DFT results

Experiment gives ZnS (P63mc) at ambient pressure a hole mass of 0.49 m_e (in the basal plane, top).
Q: What does DFT-LDA give for wurtzite ZnS (space group P63mc) (at 5 GPa)?
A: The direction-averaged hole mass m$_{h}$ (harmonic mean) is 0.442 m0.

Task: estimate the DFT-LDA result for monoclinic Co$_{2}$ZnNa$_{2}$O$_{5}$ (space group C2/m) (compare: mixture).
Answer: DFT-LDA atomic volume 9.00 Å^3/atom and LDA-calculated formation enthalpy ΔH$_{f}$ at 0 K -1.588 eV/atom

Q: What does r2SCAN meta-GGA give for rhombohedral TaSn$_{2}$ScO$_{6}$ (space group R3m) (remark: without LO-TO splitting)?
A: The top zone-centre optical mode is 810 cm⁻¹.

Q: What does r²SCAN, for the best-conducting or the mean polarisation give for tetragonal TlY$_{2}$Ge$_{2}$ (space group P4/mbm)?
A: The energy of the first plasmon for the polarisation of highest conductivity or averaged over polarisations is 14.40 eV.

Task: estimate the r²SCAN+rVV10 result for TlSbTe2 (space group P-1).
Answer: computed energy gap 0.65 eV

Q: What does DFT-LDA give for triclinic Cu$_{2}$Ag$_{2}$RhCo$_{3}$ (space group P1) (remark: doubtful: it includes the strain energy of another functional's geometry)?
A: The formation energy is 0.29 eV/atom.

Q: What does r2SCAN meta-GGA give for monoclinic VMg$_{2}$O$_{3}$ (space group C2/m)?
A: The total magnetic moment per atom is 0.00 Bohr magnetons per atom.

Q: What does r²SCAN+rVV10 give for rhombohedral PaNaN$_{2}$ (space group R$\bar{3}$m)?
A: The total magnetic moment per atom is 0.00 Bohr magnetons per atom.

In experiments on PbS (Fm-3m) at ambient pressure, the Young's modulus is 70.2 GPa (300 K, ultrasonic pulse-echo), the C12 is 29.8 GPa (300 K), the C44 is 24.8 GPa (300 K) and the Poisson's ratio is 0.28 (300 K, ultrasonic pulse-echo). In experiments on PbS (cubic, Fm-3m) at ambient pressure, the C11 is 126 GPa (single crystal, 298 K). In experiments on PbS (galena, Fm-3m) at ambient pressure, the shear modulus is 31.9 GPa (298 K, Voigt-Reuss-Hill average).
Q: What does DFT (PBEsol) give for galena (PbS) (space group Fm-3m) (at 2 GPa)?
A: The isotropic shear modulus μ (Hill approximation) is 34.39 GPa, the Young's modulus (Voigt–Reuss–Hill average) is 88.34 GPa, the stiffness matrix element C11 is 170.5 GPa, the stiffness matrix element C12 is 17.27 GPa, the stiffness matrix element C44 is 18.76 GPa and the Poisson's ratio (Hill) is 0.285.

Task: estimate the r²SCAN+U result for orthorhombic SnMnO$_{4}$ (space group P2$_{1}$2$_{1}$2).
Answer: maximum magnetic moment on an individual atom 2.65 μB, μ$_{0M}$ 0.00 T and ferromagnetic stabilization energy relative to the lowest competing magnetic order -2.9 meV per magnetic atom

Task: estimate the r²SCAN+rVV10 result for hexagonal SnNaP (space group P6$_{3}$mc).
Answer: lowest optical phonon frequency ω$_{opt}$(Γ) -11 cm⁻¹ and highest zone-centre vibrational frequency including the LO shift 328 cm⁻¹

Task: estimate the HSE06 hybrid DFT result for tetragonal BaAgSF (space group P4/nmm).
Answer: computed energy gap 2.52 eV

Task: estimate the a calculation of effective masses (r²SCAN on HSE06+D3's structure, without spin-orbit coupling) result for rhombohedral La$_{2}$CBr$_{2}$ (space group R$\bar{3}$m) (remark: or more).
Answer: electron effective mass in the heaviest direction 50 m0

Task: estimate the r2SCAN meta-GGA result for TiWRuAg (space group P4mm).
Answer: theoretical density 11.50 g/cm³, mean nearest-neighbour (NN) spacing 2.673 angstrom, unit cell dimension a 3.097 angstrom, c-axis length 6.634 angstrom and average nearest-neighbor distance at the 14-coordinate Ag site 2.974 angstrom

Q: What does r2SCAN meta-GGA give for BaNi2Ge (space group Cmcm)?
A: The computed energy gap is 0.00 eV.

Task: estimate the DFT (PBE) result for hexagonal SnCs$_{3}$Cl (space group P6$_{3}$/mmc).
Answer: mean atomic volume 54.5 Å^3/atom